At the DFT (r2SCAN) level, Ag2CuAsS4 [I-4] shows a constant-volume specific heat capacity at 298 K of 0.382 J g⁻¹ K⁻¹. According to DFT (r2SCAN), TaCo2Ir [#123] has a ΔHf of -0.31 eV per atom. According to DFT (r2SCAN), Ca2PtAu3Al4 [P-4m2] has an electronic density of states at the Fermi level N(EF) of 0.44 per eV per atom. According to r2SCAN+SOC, positive charge carriers (holes) in half-Heusler NbRuSb [#216] (remark: The undoped crystal's own electrons and holes change the coefficient by 10 μV/K or more up to 10¹⁸ per cm³ at 600 K and up to 10¹⁹ at 900 K, and the second set's often at heavier doping and lower temperature too. Those values, of which some even have their sign reversed, hang on the gap, and on giving electrons and holes the same relaxation time. HSE06 gives these bands a gap of 1.00 eV) has a (PF/τ)_max (300 K) of 27 ×10¹⁰ W/(m K² s), a (PF/τ)_max (600 K) of 76 ×10¹⁰ W/(m K² s) and a (PF/τ)_max (900 K) of 130 ×10¹⁰ W/(m K² s). At the DFT (r2SCAN) level, Pd2TiSb [#123] shows an ε″ (interband, 3 eV) of 20 and an ε″ (interband, 5 eV) of 7.0. At the r2SCAN+U ΔSCF, scaled to measurement level, Gd2Lu2ScH5O5 [#119] shows an estimated position of the lowest-energy 4f–5d absorption of trivalent cerium of 1.93 eV. At the r2SCAN+rVV10 level, Bi2Ge3Te6 [#160] shows a per-axis rms displacement of Bi atoms from equilibrium at 0 K of 0.038 angstrom, a per-axis rms displacement of Ge atoms from equilibrium at 0 K of 0.050 angstrom and a per-axis rms displacement of Te atoms from equilibrium at 0 K of 0.042 angstrom. At the r2SCAN+D3(BJ) level, AgSbS16F6 [#15] (under 1.5 GPa pressure) shows an atomic volume of 19.7 A^3/atom. When AgSbS16F6 (C2/c) at ambient pressure is measured, the volume is 21.92 Å³/atom (diffraction). According to DFT (r2SCAN), BaCuIn4 [#51] has a ρλ product along the least favorable axis of 42.8 ×10⁻¹⁶ Ω m². At the DFT-LDA level, MgPb2SnS4 [#12] shows a calculated E_gap of 0.34 eV. At the r2SCAN+rVV10 level, C4H2O4Pb [P21/c] shows a vertical distance between the top and bottom atoms of a layer of 9.47 angstrom, a repeat distance per layer in the bulk of 9.07 angstrom and a closest atomic contact between neighboring layers of 2.31 angstrom. According to DFT (r2SCAN), Sc2Si3 [#43] has a Fermi velocity (RMS average) of 4.12 10⁵ m/s, a plasma frequency along the a axis of 3.23 eV, a plasma frequency along the b axis of 2.45 eV and a c-axis plasma energy ħω_p of 3.08 eV. According to DFT (PBEsol), Ta2AlC MAX phase has an atomic volume of 14.1 A^3/atom. According to r2SCAN+rVV10, C12H19NO6 [#4] has a calculated E_gap of 4.20 eV. According to r2SCAN+rVV10, ordered MgS0.2Se0.8 [#71] (+1.2% [010] uniaxial strain) has a calculated E_gap of 2.42 eV. According to DFT (r2SCAN), SrAg2ZnAl [Imm2] has an electric field gradient Vzz at Sr of -1.40 ×10²¹ V/m², an electric field gradient asymmetry η at the strontium nucleus of 0.59, a Sr quadrupolar coupling magnitude of 10.3 MHz, a highest NQR transition frequency for Sr of 1.67 MHz, an electric field gradient Vzz at Zn of 2.59 ×10²¹ V/m² and an electric field gradient asymmetry η at the zinc nucleus of 0.14.